Computed values

Formula  Space group  System  Method  Remark  Result  measured
Ni6Li2O7  No. 225  -  r2SCAN  -  formation energy -1.24 eV per atom  -
BeZnSi2N4  No. 82  -  r2SCAN  -  refractive indices for light polarised (across c) 2.147; refractive indices for light polarised (along c) 2.145  -
β-Si3N4  -  -  HSE06  -  calculated least direct gap 6.00 eV  Si3N4 (cubic spinel, Fd-3m): band gap = 4.8 eV (powder, soft X-ray absorption and emission spectroscopy)
RhPSe  No. 198  As at the Se position (AsSe)  r2SCAN with HSE06 band edges  -  transition level above valence band (0/-1) 0.01 eV; transition level below conduction band (0/-1) 1.84 eV  -
AlGa4Pd3Ca2  No. 115  -  r2SCAN  -  field gradient Vzz (Ca) 1.53 ×10²¹ V/m²; field gradient's asymmetry (Ca) 0.04; quadrupole coupling size (Ca) 1.51 MHz; highest NQR line (Ca) 0.323 MHz; field gradient Vzz (Al) -0.65 ×10²¹ V/m²; field gradient's asymmetry (Al) 0.00  -
cubic Co2MnSi(110)/NaCl-type KH(110)  -  -  r2SCAN+rVV10  -  shortest distance across 1.74 Å; interface dipole 4.47 eV  -
Al3Ga4AuCa2  No. 115  -  r2SCAN  -  mean Bader charge (Ca) 1.39 e; mean Bader charge (Au) -1.24 e; mean Bader charge (Ga) -1.20 e; mean Bader charge (Al) 1.08 e  -
InCdMgCuSe4  No. 7  -  DD-r2SCANH with spin-orbit coupling  -  calculated band gap 1.67 eV  -
PdCaF4  No. 140  holes  HSE06 with spin–orbit coupling  The holes are so heavy that they may hop rather than move in bands, which the calculation assumes  Seebeck coefficient at 300 K (doping 1e+18 per cm³) 810 μV/K; Seebeck coefficient at 300 K (doping 1e+19 per cm³) 611 μV/K; Seebeck coefficient at 300 K (doping 1e+20 per cm³) 413 μV/K; Seebeck coefficient at 300 K (doping 1e+21 per cm³) 217 μV/K  -
Ba2P2S6  No. 14  Cl at the S position (ClS), site multiplicity 4, Wyckoff letter e, coordinates 0.14 0.21 0.96  HSE06  further charges may be stable  transition level above valence band (+1/-1) 2.11 eV; transition level below conduction band (+1/-1) 2.19 eV  -
Zn2MoTi3  No. 65  -  r2SCAN  -  states at the Fermi level per eV per atom of its element (Ti 3d) 1.47; states at the Fermi level per eV per atom of its element (Mo 4d) 0.35; states at the Fermi level per eV per atom of its element (Zn 3d) 0.029  -
C8H7IO2Ru  No. 2  -  r2SCAN+D3(BJ)  -  formation energy -0.29 eV per atom  -
Li3PrP2  P-3m1  -  r2SCAN  -  formation energy -1.13 eV per atom  -
MgPb2Se3  P-3m1  -2.4% biaxial strain in the (0001) plane  PBEsol  -  lowest optical phonon at the zone centre (negative if imaginary) 50.96 cm⁻¹  -
non-crystalline Ta2O5  -  P at the Ta position (PTa)  HSE06  this method missed its lab check; a learned potential made the glass  standard deviation over sites of the vertical level above valence band (charge -2 to -1) 0.25 eV  -
ZnB2C8N8  No. 164  -  HSE06  -  electronic permittivity 2.41; refractive index 1.55; birefringence 0.011; reflectance below the gap 0.047; electronic polarisability 21.7 Å³ per formula unit  -